Computed values

tetragonal ScRhCu2 [I4/mmm] was studied in r2SCAN meta-GGA, where its atomic volume equals 14 Å³ per atom. Within SevenNet-l3i5 (machine-learned potential), monoclinic Rb2InGaS4 [P2/m] is found to have an atomic volume of 25 Å³ per atom. hexagonal rubidium cadmium chloride (RbCdCl3) [P6_3/mmc] (-0.75% (10-10) biaxial strain) was studied in r2SCAN meta-GGA, where its atomic volume equals 29 Å³ per atom. Measurements on unstrained RbCdCl3 (Pnma) find a volume of 26.90 Å³/atom (diffraction). MgGaSnS4 [Imma] was studied in r2SCAN meta-GGA, where its atomic volume equals 21 Å³ per atom. orthorhombic Hf2PdSi2 [Immm] was studied in HSE06 hybrid DFT, where its atomic volume equals 17 Å³ per atom. orthorhombic Hg3ZnS2Te2 [Pmm2] (+2.4% (001) biaxial strain) was studied in PET-OMat-S+D3(BJ) (machine-learned potential), where its atomic volume equals 29 Å³ per atom. tetragonal CaYSn2 [P4/mmm] was studied in HSE06 hybrid DFT, where its atomic volume equals 27 Å³ per atom. Within r2SCAN meta-GGA, trigonal RaFeIO6 [P312] is found to have an atomic volume of 16 Å³ per atom. Within r2SCAN+rVV10, rhombohedral SrPuBr6 [R-3] is found to have an atomic volume of 35 Å³ per atom. trigonal Ta2NbV2N5 [P3m1] was studied in AM05, where its atomic volume equals 10 Å³ per atom. Within MACE-MPA-0 (machine-learned potential), Ti2Ru2CoCuAl2 [P-4m2] (P-4m2 order with 100% unlike pairs) is found to have an atomic volume of 14 Å³ per atom. Within r2SCAN meta-GGA, monoclinic Fe4CoRh [C2/m] is found to have an atomic volume of 12 Å³ per atom. orthorhombic ZnAlAsSe [Pmn2_1] was studied in r2SCAN meta-GGA, where its atomic volume equals 23 Å³ per atom. monoclinic Mg2Cd5STe6 [Cm] ([010] axis strained uniaxially by +1%) was studied in PET-OMAD-S (machine-learned potential), where its atomic volume equals 32 Å³ per atom. tetragonal LaCoSn [P4/nmm] was studied in r2SCAN meta-GGA, where its atomic volume equals 25 Å³ per atom. tetradymite-type Sb2SeTe2 [R-3m] was studied in rev-vdW-DF2, where its atomic volume equals 31 Å³ per atom. Experiment gives Sb2SeTe2 (R-3m) a volume of 30.32 Å³/atom (302 K, diffraction).